TaV in Pm-3m by GGA-PBEsol => mean linear thermal expansion coefficient at 300 K 7.287 10⁻⁶/K, mean Grüneisen parameter at 300 K 1.647, heat capacity at constant pressure at 300 K 50.16 J/(mol K), entropy at 298.15 K 71.38 J/(mol K)
NaSiBO4 in P63 by a learned potential, harmonic, on a structure that the potential relaxed and DFT didn't => ratio of the lowest phonon gap's upper edge to its lower (1 if there is no gap) by a learned potential 1.21, zero-point energy by a learned potential 102.9 meV per atom, vibrational entropy at 298 K by a learned potential 98.7 J/(mol K)
rocksalt PbSe in Fm-3m by GGA-PBEsol => mean linear thermal expansion coefficient at 300 K 19.71 10⁻⁶/K, mean Grüneisen parameter at 300 K 2.213, heat capacity at constant pressure at 300 K 51.08 J/(mol K), entropy at 298.15 K 101.58 J/(mol K) [lab value: linear thermal expansion coefficient 19.4 10⁻⁶/K (295 K), Grüneisen parameter 2 (powder, 298 K, thermodynamic), heat capacity 50.3 J/(mol K) (NaCl type, 300 K), standard entropy 102.5 J/(mol K) (298.15 K, evaluated compilation)]
cubic Li2S by GGA-PBEsol => mean linear thermal expansion coefficient at 300 K 21.65 10⁻⁶/K, mean Grüneisen parameter at 300 K 1.209, heat capacity at constant pressure at 300 K 63.78 J/(mol K), entropy at 298.15 K 58.83 J/(mol K) [lab value: standard entropy 62.76 J/(mol K) (C1, 298.15 K)]